Calculations on Sr4V4O11 [Pm] with Meep, on r²SCAN+U with the gap of HSE06 yield a WGP ER (λ = 365 nm) of 3.4 dB and a wire-grid polarizer transmittance at 365 nm of 77 %.
Calculations on VRuNiSi3 [Pmm2] with r²SCAN yield an average volume per atom of 14.2 A^3/atom.
With r²SCAN, we obtain for Pd12Al3Sb [P4/mmm] a volume-normalized absorption cross section of a small nanosphere in water (400–700 nm) of 13 μm²/μm³ and a volume-normalized absorption cross section of a small nanosphere in water (700–1350 nm) of 3.7 μm²/μm³.
Calculations on CrCo8 [I4/mmm] (uniaxial strain ε = +2.4% along [100]) with LDA (remark: doubtful) yield a DOS within ~0.2 eV of E_F of 1.428 states/eV per atom, a spin polarisation in the vicinity of the Fermi level of -39.72 % and a largest on-site spin moment of 1.395 Bohr magnetons.
With r²SCAN, we obtain for Sc3InO [Pm-3m] a λ_e-ph of 0.35, a share of the total EPC constant due to the three lowest-frequency phonon branches of 13 %, a superconducting critical temperature T_c of 0.13 K, an anisotropic superconducting transition temperature of 0.28 K, a McMillan T_c of 0.15 K and a superconducting transition temperature from the Allen–Dynes formula of 0.15 K.
With r²SCAN, we obtain for Y2NiGaGe5 [Amm2] a room-temperature resistivity of 45.4 μΩ·cm.
With r²SCAN+U+rVV10, we obtain for ZrV2O5 [Cmcm] a net magnetic moment μ of 0.00 μB per atom.
With r²SCAN, we obtain for a neutral As vacancy defect (Vac_{As}) (site 6 of 6) in ordered Ga0.375Al0.625As [Cm] (32-atom supercell) a net magnetic moment of the simulation cell (spin only) of 0.930 Bohr magnetons and a largest on-site spin moment of 0.077 Bohr magnetons.
With r²SCAN, we obtain for CuAg2Zn6 [C2/c] a principal component of the electric field gradient at the copper site of -2.34 ×10²¹ V/m², a copper electric field gradient (EFG) asymmetry parameter of 0.75, a magnitude of e²qQ/h at the Cu site of 12.5 MHz, a highest NQR transition frequency for Cu of 6.79 MHz, a principal component of the electric field gradient at the silver site of 2.40 ×10²¹ V/m² and a silver electric field gradient (EFG) asymmetry parameter of 0.53.
Calculations on a Ga vacancy defect (Vac_{Ga}) in ordered In0.75Ga0.25P [P-43m] (under the most favorable growth conditions for the defect) with r²SCAN with HSE06 band edges yield a defect formation energy at mid-gap of 2.59 eV.
Calculations on Po3TeO8 [Ia-3] with HSE06 yield a calculated E_g (direct) of 1.87 eV, a calculated fundamental gap including spin–orbit effects of 1.19 eV, a density of 8.17 g/cm^3 and an energy above the lowest-energy combination of other phases of 99 meV per atom.
With r²SCAN+rVV10 with HSE06 band edges, we obtain for the CsPbF3(100)/PtS(101) interface a valence band offset ΔE_v (positive if lower in the substrate) of -0.47 eV.
Calculations on C14H19N7 [P-1] with r²SCAN+rVV10 yield an energy above the hull (EAH) of 235 meV per atom, an energy of cohesion of 4.65 eV/atom and a density of 1.32 g/cm^3.
With r²SCAN+rVV10, we obtain for Ca2Au2Bi [Cmmm] a free-carrier plasma energy without interband screening of 5.10 eV, a lowest principal unscreened plasma frequency of 3.90 eV, a lowest plasmon frequency of 11.42 eV, a solar energy absorption of an opaque layer of 42 % and a spectral extent of optical hyperbolicity of 0.27 eV.
With PBEsol, we obtain for ZnIn2SnP4 [I-42m] a lowest zone-center optical phonon frequency (negative if imaginary) of 71.24 cm-1.
With r²SCAN, we obtain for the (110) surface of Ca(OH)2 [P21/c] a surface energy σ of 0.45 J/m2. In experiments on Ca(OH)2 (P-3m1), the mean surface energy is 1.18 J/m² (heat of solution).
Calculations on free holes in β-PbO [Pbcm] with r²SCAN + spin-orbit coupling yield a 300 K Seebeck coefficient when doped to 1e+18 carriers per cubic centimeter of 753 uV/K, a 300 K Seebeck coefficient when doped to 1e+19 carriers per cubic centimeter of 555 uV/K, a 300 K Seebeck coefficient when doped to 1e+20 carriers per cubic centimeter of 357 uV/K and a 300 K Seebeck coefficient when doped to 1e+21 carriers per cubic centimeter of 164 uV/K.
Calculations on a S vacancy defect (Vac_{S}) in ordered SrSe0.25S0.75 [C2/m] (Wyckoff position 2d (0, 0.5, 0.5)) with r²SCAN+rVV10 with HSE06 band edges (remark: further charges may be stable) yield an unpaired-spin count for q = +2 of 0.00, an unpaired-spin count for q = +1 of 1 and an unpaired-spin count for q = 0 of 0.00.
Calculations on MnP-type IrSi with r²SCAN yield a density of 12.94 g/cm^3, an average nearest-neighbour interatomic distance of 2.403 Å, a length of lattice vector a of 5.536 Å, a b lattice parameter of 3.268 Å, a unit-cell edge length c of 6.252 Å and an average distance between Ir and its 10 nearest neighbours of 2.655 Å. In the lab, IrSi (Pnma) shows a density of 13.1 g/cm³ and a = 5.546 Å (powder, on the paper's own axes).
With r²SCAN+rVV10 with HSE06 band edges, we obtain for Pnma LaGaO3(100) on Amm2 BaTiO3(010) a valence band offset ΔE_v (positive if lower in the substrate) of -0.208 eV and a conduction band offset ΔE_c (positive if lower in the substrate) of 1.78 eV.
With r²SCAN+rVV10, we obtain for amorphous Ta50Bi34Ti16 oxide (remark: a learned potential made the glass) a density of 7.75 g/cm^3.
Calculations on P63/mmc NiAs(10-10) on Fm-3m VN(100) with r²SCAN+rVV10 yield a separation work of 1.11 J/m2, a minimum interfacial distance of 2.55 Å and a contact potential difference V_CPD of 1.33 eV.
With r²SCAN, we obtain for Ca2IrSi2 [C2/m] a mean atoms-in-molecules (AIM) charge on Ca of 1.34 e, a mean atoms-in-molecules (AIM) charge on Ir of -1.85 e and a mean atoms-in-molecules (AIM) charge on Si of -0.42 e.
Calculations on BeCr2S4 [Fd-3m] with r²SCAN shifted to the HSE06 gap yield an α_direct at λ = 589 nm of 0.00 per μm and a photovoltaic efficiency limit of a 0.5 μm film from direct optical transitions of 12.0 %.
Calculations on the Al0.5625Ga0.4375As0.5Sb0.5/In0.125Al0.1875Ga0.6875As0.5625Sb0.4375 interface (substrate: InP(001)) with HSE06 + spin-orbit coupling yield a conduction band offset ΔE_c (positive if lower in the first layer) of -0.485 eV, a valence band offset ΔE_v (positive if lower in the second layer) of -0.185 eV, a calculated E_g(first layer) of 1.529 eV and a calculated E_g(second layer) of 0.858 eV.
With r²SCAN, we obtain for BaCa(BO3)F [Cm] a linear pressure coefficient of E_g of 48.8 meV/GPa, a calculated band gap volume deformation potential of -3.79 eV, a calculated V(∂E_g^dir/∂V) of -4.15 eV and a bulk modulus of 77.7 GPa.
With r²SCAN, we obtain for CeAgNSe [P4/nmm] a calculated E_g (direct) of 0.85 eV.
Calculations on ordered Hf0.5Ti0.5O2 [P2/c] with r²SCAN yield a magnitude of e²qQ/h at the Ti site of 37.9 MHz and a highest NQR transition frequency for Ti of 8.07 MHz.
With HSE06, we obtain for MgAgAs-type HoAuSn (remark: 4f levels left out) a calculated bandgap energy of 0.20 eV.
With r²SCAN+rVV10, we obtain for TlF [P4/nmm] a bulk modulus of 25 GPa. In the lab, TlF (Pbcm) shows a bulk modulus of 19.1 GPa.
Calculations on Y2Ni4Ge3P [P4mm] with r²SCAN (remark: metallic, and in good metals electrons carry most of the heat) yield a Pugh's ductility index (B/G) of 2.08, a speed of sound (longitudinal) of 5.56 km/s, a transverse speed of sound of 3.01 km/s, an average speed of sound of 3.36 km/s, a Debye temperature of 402 K and a κ_min of 1.0 W/m·K.
Calculations on Na3Cu2IrO6 [C2/m] with r²SCAN+U yield a T_N of 33 K, a mean-field transition temperature T_MF of 244 K and a Weiss constant θ of 192 K.